Within DFT (r2SCAN), Be2Rb2Si2O7 (Pnn2) is found to have an elastic tensor component C11 of 150 GPa, an elastic tensor component C12 of 37.8 GPa, an elastic tensor component C13 of 21.3 GPa, an elastic tensor component C22 of 55.3 GPa, an elastic tensor component C23 of 35.3 GPa and an elastic tensor component C33 of 139 GPa.
Within hybrid DFT (HSE06), a (110) slab of vanadium dioxide (VO2) (Pca2_1) (outermost layer O, subsurface V, from the bulk band edges) is found to have a CBM depth below vacuum of 4.60 eV.
Cd2KCs2Cl7 (I4/mmm) was studied in r2SCAN+rVV10, where its ab-plane effective electron mass equals 0.35 mₑ and its electron effective mass along c equals 1.7 mₑ.
Within DFT (r2SCAN), potassium pentazolate (KN5) (Pnma) is found to have a frequency of the highest phonon mode of 1259 cm^-1, a centroid of the phonon DOS of 585 cm^-1, a ΘD from the first moment of the phonon DOS of 1122 K, a maximum phonon gap width Δω_max of 585 cm^-1, a vibrational zero-point energy of 108.7 meV atom⁻¹ and a specific heat at constant volume at 298 K of 0.790 J/(g K).
Within r2SCAN+rVV10, InZn2PN4 (Pmn2_1) is found to have a D_calc of 6.05 g/cm^3, an energy above the lowest-energy combination of other phases of -25 meV atom⁻¹ and a cohesive energy of the solid of 4.11 eV per atom.
Hf3ZrN4 (P63/mmc) was studied in DFT (PBEsol), where its formation enthalpy equals -1.90 eV per atom.
Within DFT (r2SCAN), MgCuBaF7 (P2_1/c) is found to have an average on-site force constant of Ba of 93 N/m, an average on-site force constant of Cu of 406 N/m, an average on-site force constant of Mg of 193 N/m and an average on-site force constant of F of 119 N/m.
Within r2SCAN+SOC, PtRhNi6 (P4/mmm) is found to have a Pt orbital magnetic moment (spin quantization axis along a) of 0.112 μ_B.
Zn3NiMg (P1) was studied in DFT (r2SCAN), where its reflectance at 450 nm equals 64 %, its reflectance at 550 nm equals 60 %, its reflectance at 633 nm equals 61 % and its reflectance at 650 nm equals 61 %.
Within r2SCAN+rVV10, YSbTe (I4/mmm) is found to have a density of states at the Fermi energy including spin-orbit interaction of 0.13 per eV per atom.
Within SCAN0, AlAgGeS4 (I-4) (-2% uniaxial strain along [001]) is found to have a theoretical bandgap energy of 4.14 eV.
Within DFT (r2SCAN), ZnCrZr2 (P4/mmm) is found to have a ⟨ε2^inter⟩ (800–2500 nm) of 31.
the CaGa4O7(100)/SiSe2(110) heterojunction was studied in r2SCAN+rVV10 with HSE06 band edges, where its valence-band edge of CaGa4O7 above that of SiSe2 equals -0.465 eV and its conduction-band edge of CaGa4O7 above that of SiSe2 equals 1.36 eV.
InZrHfMg (Pmma) (1 + 1 superlattice) was studied in hybrid DFT (HSE06), where its formation enthalpy equals -0.15 eV per atom.
A Mg_{Cu} center in HgCuAgGeS4 (I-4) was studied in hybrid DFT (HSE06), where its ε(0/+1) − Ev equals 1.04 eV and its donor ionization energy (0/+1) equals 0.00 eV.
AlScSi2 (I-4m2) was studied in DFT (r2SCAN), where its small-sphere absorption in water over the 400–700 nm range equals 7.2 μm²/μm³ and its small-sphere absorption in water over the 700–1350 nm range equals 2.7 μm²/μm³.
Sr5Ga (P4/mmm) was studied in DFT (r2SCAN), where its volume per atom equals 46.2 A^3/atom.
MgRbH2F (P4/mmm) was studied in SOGGA11, where its lowest ω_opt(Γ) (< 0 if imaginary) equals 109.2 cm^-1, its ε∞ (isotropic average) equals 2.917, its directionally averaged long-wavelength refractive index equals 1.708 and its optical anisotropy Δn (ne − no) equals -0.131.
Within hybrid DFT (HSE06), ilmenite-type silver antimonate is found to have a theoretical smallest direct gap of 1.85 eV. As measured, AgSbO3 (Fd-3m) has an optical gap of 2.3 eV (at room temperature, by spectroscopic ellipsometry, on a polished pressed pellet).
Within DFT (PBEsol), Ag2MgSiTe4 (I-42m) (-1.5% uniaxial strain along [110], other dimensions held) is found to have an electron effective mass of 0.10 mₑ.
Ga5Co4V (P4/mmm) was studied in DFT (r2SCAN), where its elastic tensor component C11 equals 279 GPa, its elastic tensor component C12 equals 85.7 GPa, its elastic tensor component C13 equals 123 GPa, its elastic tensor component C33 equals 203 GPa, its elastic tensor component C44 equals 120 GPa and its elastic tensor component C66 equals 92.2 GPa.
Sn3Au2La (C2/m) was studied in DFT (r2SCAN), where its interband ε2 at 3 eV equals 15 and its interband ε2 at 5 eV equals 6.0.
maricite-type VMnAgO4 was studied in r2SCAN+U, where its electric field gradient (EFG) Vzz at vanadium nuclei equals -2.62 ×10²¹ V/m², its vanadium electric field gradient (EFG) asymmetry parameter equals 0.39, its abs(CQ) for V equals 3.29 MHz and its highest nuclear quadrupole resonance frequency of vanadium equals 0.695 MHz.
Within r2SCAN shifted to the HSE06 gap, TcTlF6 (R-3m) is found to have a theoretical absorption onset energy minus bandgap of 0.09 eV, an absorption threshold for vertical transitions at α = 10 μm⁻¹ of 2.05 eV, a direct absorption coefficient at 589 nm of 12 per μm and a limiting efficiency of a 0.5-micrometre-thick solar cell based on the direct absorption spectrum of 16.2 %.